DFT results

Lu (space group P63/mmc) by PET-MAD-S 1.6 (machine-learned potential) -> volume 28 Å³/atom; vs experimental value: volume = 29.50 Å³/atom (diffraction)
PtAg3 (space group R-3m) by r2SCAN -> density 13.03 g/cm³, energy above competing phases 6 meV/atom, cohesive energy 3.61 eV/atom, states at Fermi level 0.33 per eV per atom
BaMn2Sb2 (space group I4/mmm), neutral Ba vacancy, 25-atom cell, from the pure elements by PBEsol -> defect formation energy 3.3 eV
AlCoCu2 (space group P4mm) by MACE-MPA-0 (machine-learned potential) (remark: without LO-TO splitting) -> top optical phonon 290 cm-1
Al<sub>3</sub>P<sub>2</sub>As (space group P3m1) by PBEsol (remark: without LO-TO splitting) -> top optical phonon 434 cm-1
La<sub>2</sub>CrTcO<sub>8</sub> (space group P-1) by r2SCAN -> volume 13 Å³/atom
GdNi<sub>2</sub>Ge<sub>2</sub> (space group I4/mmm) by r2SCAN -> density 8.65 g/cm³, cohesive energy 4.91 eV/atom, states at Fermi level 0.66 per eV per atom
cuprite-type Ag<sub>2</sub>O by r²SCAN+rVV10 -> density 7.28 g/cm³, cohesive energy 3.19 eV/atom; vs experimental value: density = 7.2 g/cm³ (cubic, 298 K), cohesive energy = 2.92 eV per atom (heats of formation)
WMoCl<sub>6</sub> (space group Fm-3m) by r²SCAN+rVV10 -> net moment 0.0 μB/atom
SnSi<sub>3</sub> (space group P-4m2) by PBEsol -> bulk modulus 76 GPa
Y<sub>3</sub>Pd<sub>4</sub> (space group R-3) by r2SCAN -> density 7.98 g/cm³, energy above competing phases -7 meV/atom, cohesive energy 5.04 eV/atom, states at Fermi level 0.39 per eV per atom
CsMo<sub>3</sub>O<sub>8</sub> (space group P-3m1) by r²SCAN+U -> largest atomic moment 1.65 μB, magnetisation 0.00 T, lead of parallel spins over the best other order -10 meV per magnetic atom
BaHg<sub>2</sub>Pb<sub>2</sub> (space group I4/mmm) by PBEsol -> energy of formation -0.4 eV/atom
Ca<sub>2</sub>As (space group I4/mmm) by PBEsol -> shear modulus (Hill average) 32.62 GPa, Young's modulus (Hill average) 77.26 GPa, elastic constant C11 74.56 GPa, elastic constant C12 13.27 GPa, elastic constant C13 20.85 GPa, elastic constant C33 119.0 GPa
ScSbSe2Te (space group R3m), sheet, 1 layer by rev-vdW-DF2 -> cleavage energy 0.5 J/m2
Co<sub>2</sub>RhSn (space group F-43m), compare: mixture by LDA -> volume in LDA 12.96 Å³ per atom, formation energy in LDA -0.054 eV per atom, largest moment on an atom in LDA 1.39 μB
Fe<sub>8</sub>B<sub>12</sub>O<sub>29</sub> (space group P-43m) by r²SCAN+U -> density 4.06 g/cm³
ZrNCl (space group R-3m) by HSE06+D3 -> volume 17 Å³/atom; vs experimental value: volume = 17.29 Å³/atom (diffraction)
Ag<sub>2</sub>RuO<sub>4</sub> (space group Fd-3m), double counting: following, kelvin: 600 by PBEsol+DMFT at 600 K, paramagnetic -> gap of the paramagnet by DMFT 0.0 eV, paramagnet's largest lasting local moment along one axis by DMFT 0.7 μB, largest instantaneous local moment along one axis by DMFT 1.73 μB
V2MnSi6 (space group C222) by r2SCAN -> bulk modulus 182 GPa
NaScS2 (space group P63/mmc), carriers: holes by PBEsol, with HSE06's band energies -> hole mobility from full matrix elements, along the best axis 45 cm²/(V s), hole mobility in the basal plane, where the crystal is tetragonal, trigonal or hexagonal 45 cm²/(V s), hole mobility along c, where the crystal is tetragonal, trigonal or hexagonal 6 cm²/(V s), weighted hole mobility, the mobility times the density-of-states mass to the power 3/2 29 cm²/(V s), momentum relaxation time of holes 14 fs, size of the Seebeck coefficient with 10¹⁸ holes per cm³, by that model 440 μV/K
MgZn<sub>3</sub>Te<sub>4</sub> (space group I-42m) by HSE06@PBE -> calculated smallest direct gap 2.326 eV; vs experimental value: MgZn3Te4 (alloy, F-43m): band gap = 2.4 eV (UV-vis-NIR transmittance)
GeF<sub>2</sub> (space group P2<sub>1</sub>2<sub>1</sub>2<sub>1</sub>) by rev-vdW-DF2 -> net moment 0.0 μB/atom
H<sub>6</sub>Si<sub>2</sub>O (space group P2<sub>1</sub>) by HSE06 -> calculated least direct gap 6.52 eV